Q: What does r²SCAN give for Ag4Au8Si in Pmm2?
A: The NN Au–Si separation is 2.32 Å, the Au–Au nearest-neighbor distance is 2.86 Å and the NN Ag–Au separation is 2.88 Å.

Task: estimate the r²SCAN+U result for Co₃NbO₈ in P1, No. 1.
Answer: heat of formation -1.47 eV/atom

Task: estimate the r²SCAN result for CoIrAl₂ in P4/mmm, No. 123.
Answer: asymmetry parameter η of the Co EFG tensor 0.00, Co quadrupolar coupling constant CQ (absolute value) 6.69 MHz, highest NQR transition frequency for Co 1.43 MHz, zz component of the Al electric-field-gradient tensor in its principal axis system -1.04 ×10²¹ V/m² and asymmetry parameter η of the Al EFG tensor 0.84

Q: What does r²SCAN give for ordered Sn₀.₁Ge₀.₄Si₀.₅ in I-4, No. 82?
A: The shear modulus is 58 GPa and the Young's modulus E is 141 GPa.

Q: What does Stillinger-Weber (force field) give for ordered ZnS₀.₅Te₀.₅ in P-4m2, No. 115 (under uniaxial strain of -1.6% in the [001] direction)?
A: The volume is 24.1 Å³/atom.

Task: estimate the r²SCAN result for ScHfCu₂Al₄ in Amm2, No. 38 (remark: metallic, and in good metals electrons carry most of the heat).
Answer: Pugh ratio (K/G) 1.81, longitudinal speed of sound 5.87 km s⁻¹, transverse elastic wave velocity vt 3.31 km s⁻¹, Debye sound velocity vD 3.68 km s⁻¹, Debye temp. 435 K and minimum lattice thermal conductivity 1.1 W/(m·K)

Task: estimate the r²SCAN+rVV10 result for 1L molybdenum disulfide in contact with palladium (110).
Answer: Wad (unrelaxed) 1.644 J/m², interlayer distance 2.149 Å and contact work function 4.797 eV

Q: What does r²SCAN+rVV10 give for LiAgHfTe₃ in P2₁/m, No. 11?
A: The energy above the convex hull is 39 meV/atom, the cohesion energy is 3.93 eV/atom, the density ρ is 7.00 g cm⁻³ and the formation energy per atom including spin-orbit coupling is -0.760 eV/atom.

Task: estimate the r²SCAN result for SmRu₂CP in Cmcm, No. 63.
Answer: zz component of the P electric-field-gradient tensor in its principal axis system 0.32 ×10²¹ V/m² and asymmetry parameter η of the P EFG tensor 0.58

Task: estimate the HSE result for α-quartz silica in P3₂21, No. 154 ((0001) biaxial strain, ε = -1%).
Answer: theoretical Eg^dir 8.159 eV
When unstrained SiO2 (P42/mnm) is measured, the optical gap is 8.75 eV (single crystal, 290 K, optical absorption threshold).

Task: estimate the GGA-PBEsol result for a neutral Ag vacancy in AuAgIn in I4mm, No. 107 (27 atoms per supercell, pure elements as reference).
Answer: E_f 0.29 eV

Q: What does r²SCAN give for CaAgTeF in P4/nmm?
A: The shear modulus is 26.2 GPa, the Young's modulus E is 68.4 GPa, the Poisson's ratio ν is 0.30, the density ρ is 5.87 g cm⁻³, the modulus of hydrostatic compression is 58.1 GPa and the AU is 0.13.

Q: What does r²SCAN+rVV10 give for the lithium (110)/zirconium diboride (11-20) interface?
A: The work of separation (WoS) is 2.64 J/m², the shortest film–substrate distance is 2.23 Å and the contact potential difference Φ(film) − Φ(substrate) is -0.845 eV.

Q: What does r²SCAN+rVV10 give for BaRu₂Sb₂ in I4/mmm, No. 139?
A: The DOS at EF with SOC is 0.33 per eV per atom.

Task: estimate the r²SCAN+rVV10 result for a-Al₀.₈Sc₀.₂OxNy (N/(N+O) = 0.35) (remark: a learned potential made the glass; this method failed its lab check; its conductivities tend to be low).
Answer: κAF at 300 K 1.43 W/(m·K) and 300 K thermal diffusivity 0.593 mm²/s

Q: What does r²SCAN+rVV10 give for BaYBi in I4/mmm?
A: The logarithmic volume derivative of the magnetic moment is 0.07 and the modulus of hydrostatic compression is 36.8 GPa.